Calculated properties

* RaSr(O2)2 in C2/m: HSE theoretical band gap 4.47 eV
* Ba23Sr6BeO30 in P1: PBE0 theoretical band gap 4.43 eV
* CsRbTe in F-43m: HSE theoretical band gap 2.57 eV
* Ruddlesden-Popper strontium orthotitanate in I4/mmm, geometry: r2SCAN: an optimally tuned hybrid with spin-orbit coupling theoretical band gap 4.04 eV [expt.: optical gap = 3.46 eV (from a Tauc plot for an indirect gap, at an unstated temperature, by diffuse reflectance, on a powder)]
* Mg3Pt2Au in P4/mmm: WC theoretical band gap 0.00 eV
* Al2BP2As in I-4m2, biaxial ε∥ = -2.4%, (001) plane: HSE theoretical band gap 1.48 eV
* Li5Cr2N5 in P-1: HSE theoretical band gap 0.77 eV
* Na3Cr2NpSe6 in C2/m: r²SCAN theoretical band gap 0.43 eV
* YScAl2N4 in R3m, biaxial ε∥ = -1.6%, (10-10) plane: LDA (remark: doubtful: the gap is so narrow that the bands may be crossed or inverted) theoretical band gap 0.13 eV
* CuPSe in Pnma, on the lattice of CuPS: HSE theoretical band gap 0.00 eV
* CsCdInAs2 in C2/m: HSE theoretical band gap 0.87 eV
* Co2PdPtNi8 in C2/m: HSE12s theoretical band gap 0.00 eV
* CaMgGa2 in Fm-3m, (110) face, 12.2 Å slab: HSE theoretical band gap 0.00 eV
* HgGa4As4Se in R3m: HSE theoretical band gap 0.98 eV
* TaNCl2 in P63/m: HSE theoretical band gap 3.16 eV
* chalcopyrite lithium gallium selenide: RS-DDH theoretical band gap 3.47 eV [expt.: band gap = 3.4 eV (powder, optical band gap)]
* Rb2CuCrS4 in Fddd: HSE theoretical band gap 0.95 eV
* PdTe2 in P-3m1: rVV10 theoretical band gap 0.00 eV [expt.: band gap = 0 eV (C6, a metal, no gap)]
* RbC4N5 in P21/c: HSE theoretical band gap 4.99 eV
* Y5Pd4In in P4/mmm, (110) face, 9.9 Å slab: N12 theoretical band gap 0.00 eV
* SrTa4O11 in P6_322: GW (G0W0 from r2SCAN) theoretical band gap 5.42 eV
* LaRhPdSn in P-6m2: HSE theoretical band gap 0.00 eV
* TlInCl3 in R3: HSE theoretical band gap 2.68 eV
* yttrium orthoferrite in C2/m: HSE theoretical band gap 3.16 eV [expt.: YFeO3 (Pnma): band gap = 2.6 eV (n-type)]
* PbF2 in Fm-3m: HSE theoretical band gap 5.73 eV [expt.: band gap = 5.0 eV (CaF2 type, approximate)]
* silicon phosphide in R3m, under an applied pressure of 2 GPa: HSE06+D3(BJ) theoretical band gap 0.43 eV [expt.: SiP (Cmc21) at ambient pressure: band gap = 1.71 eV]
* tetragonal tin monoxide, -3% [110] uniaxial strain: HSE06+D3(BJ) theoretical band gap 0.00 eV [expt.: unstrained SnO (P4/nmm): band gap = 0.7 eV (indirect, optical absorption)]
* V2WSe2S4 in P3m1: HSE theoretical band gap 0.00 eV
* K2MgZnF6 in Fm-3m: HSE theoretical band gap 8.19 eV
* RuNiCuAl2 in I4mm, -1.2% [110] uniaxial strain: r²SCAN theoretical band gap 0.00 eV
* K2Zn2Te2S in C2/m: HSE theoretical band gap 2.45 eV
* PtSiGe in Pmn2_1: LDA theoretical band gap 0.00 eV